Simulation summary

| compound | space group | system | functional | remark | result |
|---|---|---|---|---|---|
| Sr2CoGe2O7 | P-421m | - | r2SCAN+U | One compound that might be among its lowest competing phases, Co29Ge13O56 (from the Materials Project, space group R3, with 98 atoms in its primitive cell), went uncalculated, so the energy above the hull may be too low | E_above_hull 0.0 meV/atom |
| Ba2CN2Br2 | C2/m | ε_biax = -0.5% in the (001) plane | r2SCAN | - | calculated lowest direct bandgap 4.499 eV |
| Sr3Al2N4 | Pnna | - | r2SCAN | - | heat capacity per unit mass at constant volume and 298 K 0.466 J/g·K |
| Ti2Ga | P6_3/mmc | - | r2SCAN | - | volume dependence of the magnetic moment, ∂ln m/∂ln V 3.34; bulk modulus B 118 GPa |
| ADP (NH6PO4) | I-42d | holes | HSE06 + spin-orbit coupling | The holes are so heavy that they may hop rather than move in bands, which the calculation assumes | thermoelectric power at room temperature and a carrier density of 1e+18 cm⁻³ 802 μV K⁻¹; thermoelectric power at room temperature and a carrier density of 1e+19 cm⁻³ 604 μV K⁻¹; thermoelectric power at room temperature and a carrier density of 1e+20 cm⁻³ 406 μV K⁻¹; thermoelectric power at room temperature and a carrier density of 1e+21 cm⁻³ 214 μV K⁻¹ |
| trigonal PtSe2 (0001) on rhombohedral Ga2O3 (0001) | - | - | r2SCAN+rVV10 | - | minimum interfacial distance 2.76 angstrom; interface dipole potential step ΔV -0.74 eV |
| AgPdO2 | P2/m | electrons | HSE06 + spin-orbit coupling | - | thermoelectric power at room temperature and a carrier density of 1e+18 cm⁻³ -547 μV K⁻¹; thermoelectric power at room temperature and a carrier density of 1e+19 cm⁻³ -350 μV K⁻¹; thermoelectric power at room temperature and a carrier density of 1e+20 cm⁻³ -160 μV K⁻¹; thermoelectric power at room temperature and a carrier density of 1e+21 cm⁻³ -41 μV K⁻¹ |
| Ba2GeI6 | R-3m | - | r2SCAN+D3(BJ) | - | frequency of the lowest Γ-point optical mode (negative values denote imaginary frequencies) -81.93 1/cm |
| Ti3CN | P3m1 | - | r2SCAN | the magnetic order is undecided | largest atom-resolved magnetic moment 0.30 μB; saturation magnetization 0.00 T; absolute DOS spin polarization at E_F 0.00 %; lowest energy among non-FM spin configurations, referenced to FM -3 meV per magnetic atom |
| Ca6Ir2Au | Immm | - | r2SCAN | - | total spin moment (SOC included) 0.19 μB per formula unit |
| crystalline HfC/a-HfSiO4 stack, interfacial oxygen 2 nm⁻² | - | - | r2SCAN | a learned potential made the glass; this method failed its lab check | effective work function (EWF) 5.350 eV |
| CdSnBr4 | C2/m | - | r2SCAN+rVV10 shifted to the HSE06 gap | - | direct-transition absorption onset at α = 1 × 10⁴ cm⁻¹ 3.50 eV; calculated onset energy in excess of the band gap E_g 0.54 eV; direct-transition absorption onset at α = 10 × 10⁴ cm⁻¹ 3.76 eV; direct-transition absorption coefficient α(589 nm) 0.00 per μm; ideal PCE at 0.5 μm absorber thickness (direct transitions only) 1.1 % |
| Rb3PaS8 | I-42m | - | r2SCAN+rVV10 | - | average net Bader charge per Rb atom 0.84 e; average net Bader charge per Pa atom 2.29 e; average net Bader charge per S atom -0.60 e |
| KV(SO4)2 | R-3 | temp. 600 K | r2SCAN+U | - | median phonon MFP for thermal transport 1.8 nm; thermal-conductivity-weighted median phonon group velocity 2.8 km/s; median τ of heat-carrying phonons 0.75 ps |
| Y3NbO7 | C222_1 | - | r2SCAN | signs depend on the cell's orientation | ionic contribution to the Pockels coefficient r63 -1.15 pm/V; ionic contribution to the Pockels coefficient r41 0.79 pm/V; ionic contribution to the Pockels coefficient r52 -0.02 pm/V |
| K2Y2HfSe6 | C2/m | - | r2SCAN+rVV10 | - | average net Bader charge per K atom 0.81 e; average net Bader charge per Y atom 1.96 e; average net Bader charge per Hf atom 2.15 e; average net Bader charge per Se atom -1.28 e |
| orthorhombic AlInN2 (100) [wurtzite (11-20)] on orthorhombic MgB7 (001) | - | - | r2SCAN+rVV10 | - | W_sep 3.40 J m-2; minimum interfacial distance 1.54 angstrom; interface dipole potential step ΔV -0.770 eV |
| TaNbRh2Pt2Zn2 | C222 | - | HSE06 | - | frequency of the lowest Γ-point optical mode (negative values denote imaginary frequencies) 83.37 1/cm |
| DyCuS2 | Pnma | temp. 300 K | r2SCAN | - | third-order anharmonic force in classically sampled thermal configurations as a percent of the harmonic force 22; percent 4-phonon contribution to τ⁻¹ of heat-carrying phonons 19; 100 × κ_C/(κ_P + κ_C) 9 |
| NaCe2Ag3S6 | C2/m | - | r2SCAN | - | EFG V_zz (Na) 0.27 ×10²¹ V/m²; EFG asymmetry parameter η at the Na site 0.66; absolute value of the nuclear quadrupole coupling constant of sodium 0.670 MHz; highest ν_NQR(Na) 0.358 MHz |
| Ba2NdIrO6 | Fm-3m | - | r2SCAN | - | bare intraband plasma frequency ħω_p 1.92 eV; ħω of the lowest plasmon 0.96 eV; width of the transparent region above the plasmon frequency 1.49 eV; opaque-surface solar absorptance α_sol 79 %; daylight transmission at 10 nm thickness 85 %; mean imaginary part of the interband dielectric function from 800 to 2500 nm 0.21 |
| NpAl4 | Imma | - | r2SCAN | - | mean Np Bader volume 23.2 Å³; mean Al Bader volume 17.9 Å³ |
| LiSrSbS3 | P21/c | at 300 K | r2SCAN | - | ω at 50% κ_ph accumulation (100 nm grains) 43 1/cm; ω at 90% κ_ph accumulation (100 nm grains) 100 1/cm |
| Ta4SnGeC2 | P-6m2 | - | r2SCAN | - | EFG V_zz (Sn) -21.8 ×10²¹ V/m²; EFG asymmetry parameter η at the Sn site 0.00; EFG V_zz (Ge) -11.2 ×10²¹ V/m²; EFG asymmetry parameter η at the Ge site 0.00; absolute value of the nuclear quadrupole coupling constant of germanium 53.0 MHz; highest ν_NQR(Ge) 8.83 MHz |
| InAl2Ga2As5 | Imm2 | - | PBEsol | - | bulk elastic modulus 67 GPa |
| Co3CrO8 | Cc | - | r2SCAN | - | Weiss constant θ -243 K |
| ZrSeS2 | P2_1/m | - | r2SCAN+rVV10 | - | modulus of rigidity 24 GPa; E 60 GPa |
| La3PO3 | C2/m | - | r2SCAN | - | splitting of the top two valence bands 0.04 eV |
| Ca2CuAuN | P2_1/m | - | r2SCAN | - | ratio of absorption cross-section to particle volume for a small sphere suspended in water at wavelengths of 400 to 700 nm 18 μm²/μm³; ratio of absorption cross-section to particle volume for a small sphere suspended in water at wavelengths of 700 to 1350 nm 8.7 μm²/μm³ |
| CaCdGe2As4 | I-4 | - | r2SCAN | - | magnetic moment per atom 0.00 μB/atom |
| rhombohedral V2O3 | - | ε = +2.4% along [0001], all other strain components zero | r2SCAN | doubtful: two programs disagree under PBEsol | near-E_F spin polarization 100 % |
| Mn3Ir | Cmcm | - | r2SCAN | - | volume dependence of the magnetic moment, ∂ln m/∂ln V 0.69; bulk modulus B 138 GPa |